Computed values

Formula; Space group; Case; observed; Theory; Remark; Result
InAl₃P₃Bi; P3m1, No. 156; at 3 GPa; -; GFN1-xTB (tight binding); -; lowest optical phonon at the zone centre (negative if imaginary) 12.49 cm⁻¹
AgSeO₃; P2₁/m, No. 11; -; -; MACE-MPA-0 (machine-learned potential); -; volume 14 Å³ per atom
rock-salt titanium nitride; -; -; -; r2SCAN; -; "wavelength (dip in reflectance) 430 nm; reflectance (dip in reflectance) 10 %"
V4C3; Cmmm; -; -; r2SCAN; -; "wavelength (dip in reflectance) 400 nm; reflectance (dip in reflectance) 43 %"
Ag₂SnF₇; C2/c, No. 15; -; -; r2SCAN; -; "nearest neighbours (Sn–F) 1.99 Å; nearest neighbours (Ag–F) 2.18 Å"
La₁₀MgTi₇O₃₀; P3, No. 143; -; -; r2SCAN; -; "nearest neighbours (Ti–O) 1.83 Å; nearest neighbours (Mg–O) 2.04 Å; nearest neighbours (La–O) 2.38 Å"
Ni₃CoSe₆; R3, No. 146; -; -; r2SCAN; -; "plasma frequency 2.29 eV; rms Fermi velocity 2.61 ×10⁵ m/s; resistivity times mean free path 26.5 ×10⁻¹⁶ Ω m²; lowest plasma frequency 2.22 eV; highest plasma frequency 2.43 eV; resistivity times mean free path along best axis 23.9 ×10⁻¹⁶ Ω m²"
Ni₂Zn₅; P4/mbm, No. 127; -; -; r2SCAN; -; "plasma frequency 6.47 eV; rms Fermi velocity 7.61 ×10⁵ m/s; resistivity times mean free path 9.57 ×10⁻¹⁶ Ω m²; lowest plasma frequency 5.55 eV; highest plasma frequency 6.88 eV; resistivity times mean free path along best axis 8.70 ×10⁻¹⁶ Ω m²"
RbPbYTe₃; P2₁/m, No. 11; -; -; r2SCAN+rVV10; -; "field gradient Vzz (Rb) -2.60 ×10²¹ V/m²; field gradient's asymmetry (Rb) 0.93; quadrupole coupling size (Rb) 8.38 MHz; highest NQR line (Rb) 4.76 MHz; field gradient Vzz (Pb) -8.70 ×10²¹ V/m²; field gradient's asymmetry (Pb) 0.95"
Mn₂FeSi; I4/mmm, No. 139; -; -; r2SCAN; -; "field gradient Vzz (Fe) 1.57 ×10²¹ V/m²; field gradient's asymmetry (Fe) 0.00; field gradient Vzz (Si) 0.69 ×10²¹ V/m²; field gradient's asymmetry (Si) 0.00"
MnRuP4; P2/m; -; -; r2SCAN; doubtful; lowest optical phonon at the zone centre (negative if imaginary) 184.2 cm⁻¹
platinum(II) sulfide; P4₂/m, No. 84; P_{S}; -; r2SCAN with HSE06 band edges; -; "transition level above valence band (0/-1) 0.06 eV; transition level below conduction band (0/-1) 1.20 eV"
Bi₃SbSeTe₅; Cm, No. 8; -; -; rVV10; -; bulk modulus 34 GPa
OsSiTe; P21/c; (21-1) surface; -; r2SCAN+rVV10; -; surface energy 1.4 J/m²
Cs2Bi2O5; P1; -1.5% uniaxial strain along [100]; -; evGW0@r2SCAN; -; calculated band gap 3.2 eV
Cs2Li2GeO4; P-1; -; -; r2SCAN; -; "vibrational free energy (50 K) 58 meV/atom; vibrational free energy (100 K) 54 meV/atom; vibrational free energy (200 K) 40 meV/atom; vibrational free energy (298 K) 17 meV/atom; vibrational free energy (600 K) -90 meV/atom; vibrational free energy (1000 K) -288 meV/atom"
Ba₂NiSi₃; Fmmm, No. 69; -; -; r2SCAN; -; "elastic constant (C11) 125 GPa; elastic constant (C12) 29.6 GPa; elastic constant (C13) 40.8 GPa; elastic constant (C22) 108 GPa; elastic constant (C23) 26.5 GPa; elastic constant (C33) 127 GPa"
Hf₃ZrO; Cm, No. 8; -; -; r2SCAN; -; states at the Fermi level 0.53 per eV per atom
SbTe; P-3m1; -; -; r2SCAN + spin-orbit coupling; The undoped crystal's own electrons and holes change the coefficient by 10 μV/K or more up to 10¹⁹ per cm³ at 300 K, up to 10²⁰ at 600 K and up to 10²⁰ at 900 K, and the second set's often at heavier doping and lower temperature too. Those values hang on the overlap, and on giving electrons and holes the same relaxation time. r2SCAN can close a real gap. HSE06 gives these bands no gap; "undoped Seebeck coefficient (300 K) 72 μV/K; undoped Seebeck coefficient (600 K) 64 μV/K"
hexagonal manganese arsenide; -; -; plasma energy 3.03 eV (polycrystal, optical measurement); r2SCAN; -; "unscreened plasma energy of free electrons 5.16 eV; least unscreened plasma energy over polarisations 4.97 eV; lowest plasmon 18.78 eV; plasmonic quality −ε1/ε2 at 633 nm 0.46; sunlight absorbed by an opaque piece 38 %; daylight through a 10 nm film 36 %"
KSnPS4; P21/c; -; -; r2SCAN; -; "rms displacement along one axis at 0 K (K) 0.078 Å; rms displacement along one axis at 0 K (Sn) 0.048 Å; rms displacement along one axis at 0 K (P) 0.052 Å; rms displacement along one axis at 0 K (S) 0.064 Å"
chalcopyrite zinc silicon arsenide; -; V_{As}; -; r2SCAN with HSE06 band edges; -; "transition level above valence band (-2/-3) 1.73 eV; transition level below conduction band (-2/-3) 0.04 eV"
ordered BiSe₁.₇₅S₀.₂₅; Cm, No. 8; -0.8% [010] uniaxial strain; -; rev-vdW-DF2; -; calculated band gap 0.6 eV
Ba3Sc2ZrO9; P-3m1; +4.5% biaxial strain in the (11-20) plane; -; PBEsol; -; volume 15 Å³ per atom